Task: estimate the r2SCANh result for Zn₂Te₃O₈ in C2/c.
Answer: energy of formation -1.27 eV/atom
Experimentally, it has a formation enthalpy of -1722 kJ/mol (powder, 298.15 K, acid-solution calorimetry in 5 N HCl).

Q: What does DFT-r2SCAN give for C₁₄H₁₅BrO in P2₁?
A: The r2SCAN gap without the coupling is 3.19 eV.

Q: What does DFT-r2SCAN give for K₄OF₂ in Pbam?
A: The electron density of states mass is 0.52 m_e, the effective density of conduction states at 300 K is 9.4e+18 per cm³, the distance to the next conduction band is 0.88 eV, the hole mass is 9.6 m_e, the hole density of states mass is 19 m_e and the effective density of valence states at 300 K is 2.1e+21 per cm³.

Q: What does HSE06+SOC give for conduction electrons in BiSiTe₃ in R-3?
A: The highest power factor over relaxation time (with a coefficient of at least 100 microvolt per K, 300 K) is 2.2 ×10¹⁰ W/(m K² s) and the highest power factor over relaxation time (with a coefficient of at least 100 microvolt per K, 600 K) is 9.9 ×10¹⁰ W/(m K² s).